Values from experiment

compound	unit-cell volume (measured) [Å³]
Mg3Nd (BiF3 type, Fm-3m, Z = 4)	404.7
CoBe (CsCl type, Pm-3m, 2 atoms per cell)	17.88
V3Ir (Cr3Si type, Pm-3n, Z = 2)	109.6
BaAgAs (P63/mmc, 6 atoms per cell, diffraction)	163.9
NaMo3P3O16 (P-1, 46 atoms per cell, diffraction)	598.1
EuI2 (P21/c, 12 atoms per cell, diffraction)	492.4
C (diamond, Fd-3m, 8 atoms per cell, 293 K)	45.27
Zn2SiO4 (R-3, hexagonal axes, 126 atoms per cell, diffraction)	1565
MgTi2O5 (Cmcm, 32 atoms per cell, diffraction)	363.9
Nb3Rh (A15, Pm-3n, Z = 2)	134.2
Ba2CoSi2O7 (P-421m, 24 atoms per cell, 293 K, diffraction)	356.3
GaN (P63mc, Z = 2)	45.73